Calculated properties

triclinic TiVO3 in P1 by r2SCAN+U -> average volume per atom 10.4 Å³ per atom
trigonal Ta2MoSe4S2 in P3m1 by r2SCAN+rVV10 -> spontaneous magnetization 0.095 T, electron spin polarisation at εF -23 %
tetragonal MgIrGa in I4mm by optB88-vdW (remark: doubtful: it includes the strain energy of another functional's geometry) -> formation enthalpy -0.39 eV/atom
SrEu2(AsO4)2 in R-3m by r2SCAN+U -> Aex 0.11 pJ/m
tetragonal V2CrSi in P42/mmc by r2SCAN meta-GGA -> V–V nearest-neighbor distance 2.30 Å, Cr–Cr nearest-neighbor distance 2.32 Å, distance between the nearest vanadium and silicon atoms 2.58 Å
L12 TiPt3, uniaxial strain ∥ [111]: +2% by HSE06 hybrid DFT -> average volume per atom 15.1 Å³ per atom [measured: unstrained TiPt3 (Pm-3m): volume = 14.80 Å³/atom (diffraction)]
monoclinic Ba5SrS6 in C2/m, mobile holes (h⁺) by r2SCAN+SOC -> thermoelectric power at 900 K and a carrier density of 1e+18 cm⁻³ 798 μV/K, thermoelectric power at 900 K and a carrier density of 1e+19 cm⁻³ 600 μV/K, thermoelectric power at 900 K and a carrier density of 1e+20 cm⁻³ 403 μV/K, thermoelectric power at 900 K and a carrier density of 1e+21 cm⁻³ 212 μV/K
ZnAl2O4 spinel in Fd-3m by MACE-MPA-0 (machine-learned potential) -> average volume per atom 9.8 Å³ per atom [measured: volume = 9.44 Å³/atom (diffraction)]